Calculated properties

| crystal | space group | case | experiment | theory | remark | calculated band-gap energy [eV] |
|---|---|---|---|---|---|---|
| pyrochlore Ta₂Sn₂O₇ | - | at the r²SCAN equilibrium geometry | - | CAM-B3LYP | - | 5.2 |
| Co₃Ru₅ | Im3̄m | - | - | GGA-PBEsol | doubtful | 0.0 |
| Sn₃AuIr₄La₂ | P4̄m2 | - | - | r²SCAN | - | 0.0 |
| demicheleite-(Br) (bismuth thiobromide) | - | after r2SCAN+rVV10 structural relaxation | band gap = 1.95 eV (experimental value quoted from Springer Materials) | HSE06 with spin-orbit coupling | - | 2.0 |
| SnKSe₃ | P1̄ | - | - | HSE | - | 1.6 |
| chalcopyrite FeAgSe₂ | - | - | band gap = 0.23 eV (chalcopyrite) | PBE0 | - | 2.4 |
| dichromium trisulfide | P3̄ | - | Cr2S3 (phase not stated): band gap = 0.9 eV | HSE | - | 1.4 |
| COTe | R3m | - | - | r2SCAN+SOC | - | 3.2 |
| CeRbFr₂Cl₆ | Fm3̄m | - | - | HSE | - | 4.3 |
| Cu₂TaMg | Fm3̄m | - | - | r2SCAN+rVV10 | - | 0.0 |
| PbMg₂S₃ | - | slab model of the (112̄0) surface, thickness ≈ 8 Å, indices referred to the ordered cell, Zn substituted for the outermost Pb | - | HSE | - | 2.1 |
| In₂Cs₃F₉ | P3̄m1 | - | - | HSE | - | 6.2 |